Computed values

tetragonal V4TaIr5 (#123) / DFT-PBEsol / average volume per atom: 14 Å3/atom
trigonal NaMnAlF6 (#163) / r²SCAN+U shifted to the HSE06 gap / refractive index at 589 nm (E ⊥ c): 1.42 / c-axis refractive index at 589 nm: 1.41
orthorhombic SiSe2 (Ibam), -3% biaxial strain in the (001) plane / MACE-MPA-0+D3(BJ) (machine-learned potential) (remark: without LO-TO splitting) / highest phonon wavenumber at q = 0 (without LO–TO splitting): 445 1/cm; vs experimental value: unstrained SiSe2 (bulk chain structure of edge-sharing tetrahedra, Ibam): highest zone-centre phonon = 515 cm⁻¹ (Raman)
monoclinic AgAuCl4 (#15), Ag_Au, chemical potentials set by the host's decomposition products / r²SCAN+rVV10 with HSE06 band edges (remark: further charges may be stable) / E_form (E_F at midgap): 0.87 eV
Mg2SnGeN4 (I-4) / DFT-HSE06 / computed band gap: 3.0 eV
monoclinic Mg4HgPbSe4Te2 (#8), (010) biaxial strain, ε = +3% / DFT-HSE06 / computed band gap: 1.6 eV
monoclinic AgInP2O7 (#14), (001) surface, terminated by half a layer of O, with half a layer of O, P, P, O, O, half a layer of O, half a layer of O, O, Ag, 2 In, Ag, O, 2 O, 2 O, O, O, P, P, P, P, O, O, 2 O, 2 O and O beneath / DFT-r2SCAN / surface energy per unit area: 1.1 J m⁻²
tetragonal CaYbGe2N4 (#82) / DFT-r2SCAN / Bader volume averaged over Ca sites: 12.2 Å3 / Bader volume averaged over Yb sites: 15.2 Å3 / Bader volume averaged over Ge sites: 9.0 Å3 / Bader volume averaged over N sites: 14.9 Å3
rhombohedral Ag2InGa (#160) / DFT-r2SCAN / DOS at the Fermi level: 0.33 per eV per atom
hexagonal CuIn (#191) / DFT-PBEsol (remark: without LO-TO splitting) / highest phonon wavenumber at q = 0 (without LO–TO splitting): 219 1/cm
rhombohedral TlBiS2 (#166) / r²SCAN+rVV10 and r²SCAN / electron polaron coupling constant α: 0.638 / polaron binding energy for electrons: 17 meV / electron polaron mass: 0.20 m_0 / hole Fröhlich coupling constant: 0.692 / stabilisation energy of the hole polaron: 19 meV / hole effective mass including the polaron correction: 0.24 m_0
RaAl2(CO3)2(OH)4·3H2O (P-1) / r²SCAN+rVV10 / avg. Bader charge (Ra): 1.73 e / avg. Bader charge (Al): 2.60 e / avg. Bader charge (H): 0.63 e / avg. Bader charge (C): 2.36 e / avg. Bader charge (O): -1.38 e
hexagonal Sc2Co3Si (#194) / optB88-vdW (remark: doubtful: it includes the strain energy of another functional's geometry) / E_form: -0.6 eV/atom
monoclinic Sc4AgAl (#12) / DFT-r2SCAN / worst-axis ρ_0λ: 28.0 ×10⁻¹⁶ Ω m² / current spin polarisation P: 5 %
BaSn3S4 (Pm), (110) surface / r²SCAN+rVV10 (remark: perhaps lowered by a distortion) / surface energy per unit area: 0.4 J m⁻²
cubic Fr2TlScCl6 (#225) / r²SCAN+rVV10 / energy offset between the first and second valence bands: 0.95 eV